First-principles data

Co$_2$AgK$_3$Cl$_8$ [P-3m1, trigonal] by HSE06 → calculated band gap 3.96 eV
Pd$_2$MnO$_6$ [P-31m, trigonal], sheet, 2 monolayers by r2SCAN+rVV10 → calculated band gap 1.43 eV
wurtzite BP, -3.6% strain along the [0001] axis, no transverse cell relaxation by HISS → calculated band gap 1.96 eV; vs observed: unstrained BP (F-43m): band gap = 2.0 eV (300 K)
RhCuCa$_3$O$_6$ [C2/c, monoclinic] by HSE06 → calculated band gap 1.47 eV
Mo$_2$NbHf [P4/mmm, tetragonal] by r2SCAN → calculated band gap 0.00 eV
CdPb$_2$O$_2$ICl [Cm, monoclinic] by HSE06 → calculated band gap 2.95 eV
Al$_4$Pt$_2$Ru [R-3m, rhombohedral], [0001] axis strained uniaxially by +2% by HSE06 → calculated band gap 0.00 eV
YRhOsS5 [Pca21] by r2SCAN+rVV10 → calculated band gap 0.08 eV
ZnBaSb$_2$ [I4/mmm, tetragonal], keeping the BaZnBi$_2$ lattice by vdW-DF2 → calculated band gap 0.00 eV
Cu$_8$Au$_2$Si [C2/m, monoclinic], (100) surface, 19.0 Å slab by HSE06 → calculated band gap 0.00 eV
CoFeRu$_4$Sc$_6$ [P4/mmm, tetragonal], [100] axis strained uniaxially by +2% by HSE06 → calculated band gap 0.00 eV
C$_{12}$H$_{18}$N$_8$O$_2$ [P-1, triclinic] by r2SCAN+rVV10 → calculated band gap 4.08 eV
In$_2$Pb$_3$Cl$_8$ [C2/m, monoclinic] by HSE06 → calculated band gap 2.85 eV
IrRh$_2$Zr$_3$ [Cmmm, orthorhombic] by r2SCAN → calculated band gap 0.00 eV
Rb2TaF4 [I4/mmm], on the lattice of Rb2VF4 by PBEsol → calculated band gap 0.00 eV
Al$_6$CuRu$_2$ [Immm, orthorhombic], keeping the Ag$_2$CuAl$_6$ lattice by r2SCAN → calculated band gap 0.00 eV
TaWS2Te2 [P3m1] by r2SCAN+rVV10 → calculated band gap 0.00 eV
SnPdSe$_4$ [C2/m, monoclinic] by rVV10 → calculated band gap 0.00 eV
AlTi$_2$TaB [P4/mmm, tetragonal] by r2SCAN+SOC → calculated band gap 0.00 eV
KAmN$_4$H$_8$ [C2/c, monoclinic] by HSE06 → calculated band gap 2.74 eV
Nb$_5$ZrN$_6$ [R32, rhombohedral] by r2SCAN → calculated band gap 0.00 eV
Zn5TeSe4 [I-4m2] by r2SCAN → calculated band gap 1.58 eV
InKO$_2$ [P6$_3$/mmc, hexagonal], (11-20) biaxial strain, ε$_∥$ = +2%, ε$_⊥$ = 0 by HSE06 → calculated band gap 3.43 eV
Mo$_2$MnO$_4$ [Ima2, orthorhombic] by HSE06 → calculated band gap 2.68 eV
La6CoCl11 [P42/n] by r2SCAN+rVV10 → calculated band gap 0.90 eV
rock-salt InN [Fm-3m, cubic], [110] axis strained uniaxially by -1.5% by HSE06 → calculated band gap 1.04 eV; vs observed: unstrained InN (phase not stated): band gap = 0.7 eV (typical value)
Y3NiIn2Ga3 [P-62m] by r2SCAN → calculated band gap 0.00 eV
Y3Rh2Ir [P-3m1] by r2SCAN → calculated band gap 0.00 eV
VMg$_2$O$_3$ [C2/m, monoclinic] by r2SCAN+U → calculated band gap 2.66 eV
HgAg$_2$GeTe$_2$Se$_2$ [C2, monoclinic] by HSE06 → calculated band gap 0.41 eV
ordered Ta$_2$Ga$_{0.5}$In$_{0.5}$C [P-6m2, hexagonal], keeping the Ta$_4$GaAlC$_2$ lattice by HSE06 → calculated band gap 0.00 eV
Cd$_3$Tm [Pm-3m, cubic] by WC → calculated band gap 0.00 eV